crystal, symmetry, system, expt., functional, remark, static dielectric constant
CsKNa2Te2, P4mm, -, -, r²SCAN, -, 8.9
NaCd2GaSe4, I-4, -, -, r²SCAN, -, 9.1
Zn4Mg3O7, "R3m, no. 160", under biaxial strain of +1% in the (0001) plane, -, GGA-PBEsol, doubtful, 8.3
chalcopyrite silver gallium sulfide, -, -, static permittivity 8.41 (average over crystal directions), HSEsol, -, 8.4
MgCl2·H2O, "Pnma, no. 62", -, -, r²SCAN and r²SCAN+rVV10, -, 5.8
CuBGeS4, I-4, -, -, GGA-PBEsol, -, 10.6
FeSr2SbO6, "C2/m, no. 12", -, -, r²SCAN+U and HSE06, -, 21.6
Er2SiO4Se, "Pbcm, no. 57", -, -, r²SCAN, -, 18.6